Calculated properties

1. B2 RuV in Pm-3m, +3% biaxial strain in the (110) plane: GW (G₀W₀@PBE) theoretical electronic band gap 0.00 eV; vs measured: unstrained RuV (CsCl type, Pm-3m): band gap = 0 eV (a metal, no gap)
2. Bi2SrSe4 in R-3m: HSE06 theoretical electronic band gap 1.10 eV
3. CdGeI4 in C2/m: HSE06 theoretical electronic band gap 2.68 eV
4. GdAlTe2 in P1: HSE06 theoretical electronic band gap 0.00 eV
5. hafnium indium carbide MAX phase: r2SCAN theoretical electronic band gap 0.00 eV; vs measured: band gap = 0 eV (211 MAX phase, a metal, no gap)
6. GaNbO4 in Cmcm: r²SCAN+D3(BJ) theoretical electronic band gap 4.22 eV
7. CeBr2Cl6 in C2/c: HSE06 theoretical electronic band gap 1.73 eV
8. ScAs2I9 in P1: HSE06 theoretical electronic band gap 2.80 eV
9. HgAu2GeTe4 in I-42m, on the lattice of Au2HgSiTe4: HSE06 theoretical electronic band gap 0.00 eV
10. K2AgSnCl8 in P-1: HSE06 theoretical electronic band gap 1.62 eV
11. NiCaO3 in P6_3mc: evGW0@r²SCAN theoretical electronic band gap 3.53 eV
12. rubidium lithium molybdate (RbLiMoO4) in Cc: HSE06 theoretical electronic band gap 6.14 eV
13. Sc2GaN3 in Cmcm, Cmcm order with 44% unlike pairs: HSE06 theoretical electronic band gap 2.22 eV
14. CuLuCsSe3 in P2_1/m: HSE06 theoretical electronic band gap 0.00 eV
15. ZnCa2Ge3 in P6/mmm: r2SCAN theoretical electronic band gap 0.00 eV
16. Al5Cd2LiTe10 in I-4: HSE06 theoretical electronic band gap 2.62 eV
17. KSbO3-type Ir3La3O11: HSE06 theoretical electronic band gap 0.00 eV; vs measured: band gap = 0.06 eV (onset of infrared optical conductivity below about 50 K)
18. vanadium(III) oxide chloride (VOCl), sheet, +2.4% biaxial strain in its plane: HSE06 theoretical electronic band gap 2.54 eV
19. Bi8Te3 in R-3m, -2% uniaxial strain along [0001]: HSE06+D3(BJ) theoretical electronic band gap 0.00 eV
20. Ge3S2Te in P-3m1: HSE06 theoretical electronic band gap 0.44 eV
21. CH3NH3AsO2·H2O in P2_1: r²SCAN+rVV10 theoretical electronic band gap 4.23 eV
22. MgPb2SSe2 in Imm2: HSE06 theoretical electronic band gap 1.00 eV
23. chalcopyrite silver aluminium telluride, on the r2SCAN+rVV10 structure: DD-RSH-CAM with spin-orbit coupling theoretical electronic band gap 2.28 eV; vs measured: band gap = 2.27 eV
24. pseudowollastonite-type strontium metasilicate, +2.4% biaxial strain in the (001) plane: DD-r²SCANH theoretical electronic band gap 8.47 eV
25. Mo3Ra4O10 in Immm: HSE06 theoretical electronic band gap 0.00 eV
26. RbHf2P3O12 in R-3c: HSE06 theoretical electronic band gap 7.07 eV
27. Ni5TiSi in P4/mmm: HSE06 theoretical electronic band gap 0.00 eV
28. InF2 in C2/c: GW (G₀W₀@r²SCAN) theoretical electronic band gap 3.46 eV
29. monoclinic GeP in C2/m, on the r2SCAN+rVV10 structure: DD-RSH-CAM with spin-orbit coupling theoretical electronic band gap 1.12 eV; vs measured: band gap = 0.9 eV
30. Al3AuPt2Zr3 in P-62m: HSE12s theoretical electronic band gap 0.00 eV
31. BeCsBr3 in Cmc2_1: DD-RSH-CAM theoretical electronic band gap 7.63 eV
32. magnesium pyroborate (Mg2B2O5) in P-1: GW (G₀W₀@r²SCAN) theoretical electronic band gap 8.84 eV